LDA gives Cr3Ge (Pm-3n) (keeping the Cr3Si lattice) an electronic density of states near the Fermi level (within about 0.2 eV) of 0.686 states/eV per atom and a maximum spin magnetic moment on a single atom of 0.000 Bohr magnetons.
PBEsol predicts that B2 AlNi (external pressure of 2.5 GPa) has an electronic density of states near the Fermi level (within about 0.2 eV) of 0.408 states/eV per atom, an average v_F of 7.407 10⁵ m/s, a shear modulus (VRH average) of 81.53 GPa, a Young's modulus (Voigt–Reuss–Hill average) of 213.2 GPa, a single-crystal elastic constant C11 of 235.3 GPa and a single-crystal elastic constant C12 of 159.3 GPa. In the lab, AlNi (Pm-3m) shows a shear modulus of 70 GPa (single crystal, aggregate average of measured single-crystal constants). In the lab, AlNi (B2, Pm-3m) at ambient pressure shows a C12 of 143.2 GPa. In the lab, AlNi (Pm-3m) at ambient pressure shows a Young's modulus of 188 GPa and a C11 of 204.6 GPa (single crystal).
WC gives fcc La (Fm-3m) (-1% biaxial strain in the (001) plane) an electronic density of states near the Fermi level (within about 0.2 eV) of 1.749 states/eV per atom and an average v_F of 4.777 10⁵ m/s.
PBEsol gives fluorite-type PtGa2 (Fm-3m) an electronic density of states near the Fermi level (within about 0.2 eV) of 0.378 states/eV per atom, an average v_F of 10.62 10⁵ m/s, an intraband plasma frequency ω_p (isotropic average) of 8.259 eV and a (ρλ)_avg over directions of 8.075 10⁻¹⁶ Ω m².
AM05 gives Ti2W3 (I4/mmm) (keeping the W3Mo2 lattice) an electronic density of states near the Fermi level (within about 0.2 eV) of 1.137 states/eV per atom.
LDA gives InBSb2 (P-4m2) (remark: doubtful) an electronic density of states near the Fermi level (within about 0.2 eV) of 0.103 states/eV per atom.
PBEsol predicts that hexagonal ReB2 (P63/mmc) has an electronic density of states near the Fermi level (within about 0.2 eV) of 0.210 states/eV per atom, an intraband plasma frequency ω_p (isotropic average) of 6.132 eV, a free-carrier plasma energy in the ab plane of 4.560 eV, a c-axis unscreened plasma energy of 8.439 eV, a (ρλ)_avg over directions of 10.81 10⁻¹⁶ Ω m² and an in-plane ρλ product of 17.31 10⁻¹⁶ Ω m².
LDA gives Hf3N4Si (Pm-3m) an electronic density of states near the Fermi level (within about 0.2 eV) of 0.286 states/eV per atom.
LDA+SOC predicts that AgMo (Pmma) (keeping the MoIr lattice) has an electronic density of states near the Fermi level (within about 0.2 eV) of 0.695 states/eV per atom and an average v_F of 4.527 10⁵ m/s.
PBEsol predicts that AlBiPd6 (P4/mmm) (-0.5% uniaxial strain parallel to [001]) (remark: doubtful) has an electronic density of states near the Fermi level (within about 0.2 eV) of 0.313 states/eV per atom.
PBEsol predicts that Zr2Ga (I4/mcm) (on the lattice of Zr2Ni) has an electronic density of states near the Fermi level (within about 0.2 eV) of 0.807 states/eV per atom, an intraband plasma frequency ω_p (isotropic average) of 4.220 eV, a free-carrier plasma energy in the ab plane of 3.767 eV, a c-axis unscreened plasma energy of 5.003 eV, a (ρλ)_avg over directions of 11.70 10⁻¹⁶ Ω m² and an in-plane ρλ product of 14.29 10⁻¹⁶ Ω m².
PW91 predicts that Pt2Al3 (P-3m1) has an electronic density of states near the Fermi level (within about 0.2 eV) of 0.178 states/eV per atom.
PBEsol gives MoTiC2 (P-3m1) an electronic density of states near the Fermi level (within about 0.2 eV) of 0.508 states/eV per atom, an average v_F of 3.060 10⁵ m/s, an intraband plasma frequency ω_p (isotropic average) of 4.008 eV, a free-carrier plasma energy in the ab plane of 4.189 eV, a c-axis unscreened plasma energy of 3.616 eV and a (ρλ)_avg over directions of 11.41 10⁻¹⁶ Ω m².
PBE gives CMoNNb (P3m1) an electronic density of states near the Fermi level (within about 0.2 eV) of 0.191 states/eV per atom and an average v_F of 3.560 10⁵ m/s.
AM05 predicts that D022 Al3Ta has an electronic density of states near the Fermi level (within about 0.2 eV) of 0.159 states/eV per atom and an average v_F of 3.518 10⁵ m/s.
PW91 predicts that AlB2-type VB2 (P6/mmm) has an electronic density of states near the Fermi level (within about 0.2 eV) of 0.398 states/eV per atom and an average v_F of 4.954 10⁵ m/s.
PBEsol gives AlGeLa (I4_1md) (remark: doubtful) an electronic density of states near the Fermi level (within about 0.2 eV) of 0.191 states/eV per atom.
r2SCAN predicts that beta-PdZn (P4/mmm) has an electronic density of states near the Fermi level (within about 0.2 eV) of 0.209 states/eV per atom and an average v_F of 11.18 10⁵ m/s.
PBEsol predicts that C2TiZr (I4_1/amd) has an electronic density of states near the Fermi level (within about 0.2 eV) of 0.151 states/eV per atom, a shear modulus (VRH average) of 169.8 GPa, a Young's modulus (Voigt–Reuss–Hill average) of 413.8 GPa, a single-crystal elastic constant C11 of 501.1 GPa, a single-crystal elastic constant C12 of 112.1 GPa and a single-crystal elastic constant C13 of 116.3 GPa.
LDA gives CaCu5-type Cu5Y an electronic density of states near the Fermi level (within about 0.2 eV) of 0.520 states/eV per atom.
PBEsol gives TaWMo (I4mm) an electronic density of states near the Fermi level (within about 0.2 eV) of 0.377 states/eV per atom, an average v_F of 8.263 10⁵ m/s, an intraband plasma frequency ω_p (isotropic average) of 7.006 eV, a free-carrier plasma energy in the ab plane of 7.218 eV, a c-axis unscreened plasma energy of 6.562 eV and a (ρλ)_avg over directions of 9.333 10⁻¹⁶ Ω m².
PW91 gives L12 ZrIr3 (Pm-3m) an electronic density of states near the Fermi level (within about 0.2 eV) of 0.717 states/eV per atom and an average v_F of 5.018 10⁵ m/s.
PBE predicts that AlLi (Fd-3m) (keeping the LiZn lattice) has an electronic density of states near the Fermi level (within about 0.2 eV) of 0.161 states/eV per atom and an average v_F of 5.345 10⁵ m/s.
PBEsol predicts that C2MoSi (P6_3mc) has an electronic density of states near the Fermi level (within about 0.2 eV) of 0.351 states/eV per atom, a shear modulus (VRH average) of 101.6 GPa, a Young's modulus (Voigt–Reuss–Hill average) of 264.8 GPa, a single-crystal elastic constant C11 of 375.3 GPa, a single-crystal elastic constant C12 of 158.2 GPa and a single-crystal elastic constant C13 of 124.3 GPa.
PBEsol predicts that a (001) film of HfC (about 12 Å thick, with V for the outermost Hf) (remark: doubtful) has an electronic density of states near the Fermi level (within about 0.2 eV) of 0.255 states/eV per atom.
PBEsol predicts that D022 Al3V has an electronic density of states near the Fermi level (within about 0.2 eV) of 0.207 states/eV per atom, an average v_F of 2.167 10⁵ m/s, a shear modulus (VRH average) of 105.4 GPa, a Young's modulus (Voigt–Reuss–Hill average) of 247.9 GPa, a single-crystal elastic constant C11 of 237.5 GPa and a single-crystal elastic constant C12 of 100.5 GPa.
PBE gives rocksalt CTa (Fm-3m) an electronic density of states near the Fermi level (within about 0.2 eV) of 0.321 states/eV per atom and an average v_F of 9.479 10⁵ m/s.
AM05 gives alpha-Hf (-1% (0001) biaxial strain) an electronic density of states near the Fermi level (within about 0.2 eV) of 0.806 states/eV per atom, an average v_F of 3.868 10⁵ m/s, an E_strained − E_unstrained of 3.167 meV/atom and an average in-plane stress (tensile positive) of -2.258 GPa.
LDA gives Ga2BAs2Sb (I-4m2) (remark: doubtful) an electronic density of states near the Fermi level (within about 0.2 eV) of 0.052 states/eV per atom.
r2SCAN predicts that CrB-type CaSi (Cmcm) has an electronic density of states near the Fermi level (within about 0.2 eV) of 0.370 states/eV per atom, an intraband plasma frequency ω_p (isotropic average) of 2.701 eV and a (ρλ)_avg over directions of 31.82 10⁻¹⁶ Ω m².
PBEsol predicts that 1T-LiTiS2 (P-3m1) has an electronic density of states near the Fermi level (within about 0.2 eV) of 0.484 states/eV per atom, an average v_F of 3.925 10⁵ m/s, an intraband plasma frequency ω_p (isotropic average) of 3.901 eV, a free-carrier plasma energy in the ab plane of 4.571 eV, a c-axis unscreened plasma energy of 1.966 eV and a (ρλ)_avg over directions of 14.17 10⁻¹⁶ Ω m².
r2SCAN gives the (110) surface plane of GeMoSi (I4mm) (film 6.9 angstroms in thickness) an electronic density of states near the Fermi level (within about 0.2 eV) of 0.664 states/eV per atom.